antipolar orthorhombic ZrO₂, +0.8% biaxial strain parallel to (001) by r²SCAN => calculated band gap 4.18 eV; vs experimental value: unstrained ZrO2 (phase not stated): band gap 5.8 eV (indirect)
CuV6O15 [P-1] by HSE => calculated band gap 0.51 eV
Y4Pd2ZnGa [R-3m] by HSE => calculated band gap 0.00 eV
ordered W₀.₅Mo₀.₅Ni [Pm, No. 6] by HSE => calculated band gap 0.00 eV
CeGaTe2 [P21/m] by HSE => calculated band gap 1.53 eV
La₂W₂N₅H [Amm2, No. 38] by HSE => calculated band gap 0.00 eV
Y₂Hf₂O₇ pyrochlore by HSE => calculated band gap 4.80 eV
Sc₃Co₈In [P3m1, No. 156] by r²SCAN => calculated band gap 0.00 eV
ordered ZnGe₀.₅Si₀.₅As₂ [I4̄, No. 82] by DD-r2SCANH with spin-orbit coupling => calculated band gap 1.30 eV
CaPbSn2O6 [Pmm2] by GLLB-SC => calculated band gap 3.57 eV
Sr₄V₂O₄(Se₂O₅)(SeO₃)₄ [Fdd2, No. 43] by r2SCAN+D4 => calculated band gap 2.98 eV; vs experimental value: band gap 2.66 eV (powder, UV-vis diffuse reflectance)
scheelite-type LuPO₄ by HSE => calculated band gap 7.86 eV; vs experimental value: LuPO4 (I41/amd): band gap 8.27 eV (approximate value)
Pd₅AuAg₂ [P2/m, No. 10] by HISS => calculated band gap 0.00 eV
Tl₃TiOF₅ [P1, No. 1] by HSE => calculated band gap 4.78 eV
AlGe5 [P63/mmc] by r²SCAN => calculated band gap 0.00 eV
SrPd₄Zn₈ [I4/mmm, No. 139] by r²SCAN => calculated band gap 0.00 eV
NaAgTc₂O₈ [P3̄m1, No. 164] by r²SCAN => calculated band gap 2.36 eV
ZrCl₄ [Pca2₁, No. 29] by HSE => calculated band gap 4.85 eV
Li2CrZr2S6 [C2/m] by HSE => calculated band gap 0.00 eV
W₂Rh₂CoAl₅ [P1, No. 1], Cm ordered phase by optPBE-vdW => calculated band gap 0.00 eV
In6WO12 [R-3] by GGA-PBEsol => calculated band gap 2.03 eV
HgAlSe₂ [I4/mcm, No. 140] by HSE => calculated band gap 0.00 eV
Ca2Pd6Ge [R-3m] by HSE => calculated band gap 0.00 eV
Rb₂NaGaAs₂ [Ibam, No. 72] by r2SCAN+rVV10 => calculated band gap 1.33 eV